Measured properties

Researchers measured CoO (NaCl type, Fm-3m, 8 atoms per cell, defective or distorted structure) and found that its cell volume V is 77.67 Å³, or 9.71 Å³ per atom.
Researchers measured Hg6Cl3O2 (Ia-3d, Z = 16, diffraction) and found that its cell volume V is 4124 Å³, or 23.43 Å³ per atom.